Computed values

r2SCAN+rVV10 gives the Sr-Ag-Au-Bi compound Sr2AgAu3Bi4 (P-4m2) a V/N of 27.6 A^3/atom.

r2SCAN+rVV10 gives C11H14N2OS (P-1) a V/N of 9.1 A^3/atom.

PET-OMat-S+D3(BJ) (machine-learned potential) gives C10H2Cl2O2S2 (P21/c) a V/N of 13.8 A^3/atom. When C10H2Cl2O2S2 (P21/c) is measured, the volume is 14.55 Å³/atom (100 K, diffraction).

PBEsol predicts that CdSnSiO5 (C2/c) has a V/N of 12.2 A^3/atom.

r2SCAN+rVV10 predicts that ZnMn2SiS5 (P21/c) has a V/N of 19.3 A^3/atom.

r2SCAN predicts that Rb2Zn3(P2O7)2 (P21) has a V/N of 15.0 A^3/atom. Experiment gives Rb2Zn3(P2O7)2 (P21) a volume of 14.93 Å³/atom (diffraction).

HSE06 gives the Zr-Nb-Ir compound Zr2NbIr (Ama2) a V/N of 18.6 A^3/atom.

HSE06 predicts that anatase-type SnO2 (I41/amd) has a V/N of 13.5 A^3/atom. Experiment gives SnO2 (P42/mnm) a volume of 11.92 Å³/atom (diffraction).

r2SCAN predicts that the strontium hafnium titanium oxide Sr3Hf2TiO9 (P-3m1) has a V/N of 13.2 A^3/atom.

r2SCAN gives the La-Cu-Ga compound La3CuGa (P21/m) a V/N of 28.2 A^3/atom.

r2SCAN predicts that the scandium zinc aluminum germanide Sc3ZnAl7Ge (P-1) has a V/N of 16.9 A^3/atom.

r2SCAN predicts that Rh2TiS4 (C2/m) has a V/N of 17.0 A^3/atom.

r2SCAN gives the copper palladium selenide Cu2PdSe4 (Imma) a V/N of 19.8 A^3/atom.

mBEEF gives TaNbRu4Ni2 (I4/mmm) a V/N of 13.4 A^3/atom.

r2SCAN+rVV10 gives the francium palladium bromide Fr2PdBr6 (Fm-3m) a V/N of 34.1 A^3/atom.

r2SCAN+U gives NaTl2UCl6 (C2/m) a V/N of 30.7 A^3/atom.